BaPoO₃ (R3̄c) by r2SCAN+rVV10 => mean atomic volume 16.8 Å³/atom
ordered Mg₀.₅Hg₁.₅F₃ (R32) by r2SCAN+rVV10 => mean atomic volume 16.2 Å³/atom
Ti₃Sb (I4/mcm) by DFT-PBE => mean atomic volume 18.4 Å³/atom; vs expt.: Ti3Sb (Pm-3n): volume = 17.76 Å³/atom (diffraction)
KBiTe₂ (R3̄m) by DFT-HSE06 => mean atomic volume 36.9 Å³/atom
CdZn2Sb2 (P-3m1) by DFT-PBEsol => mean atomic volume 23.3 Å³/atom
PbZnS₂ (P3m1) by DFT-PBE => mean atomic volume 27.0 Å³/atom
TiTaAl₂ (P4/mmm) by DFT-PBEsol => mean atomic volume 16.1 Å³/atom
CsK₂Au₃Sb₂ (R3̄m) by r2SCAN+rVV10 => mean atomic volume 31.1 Å³/atom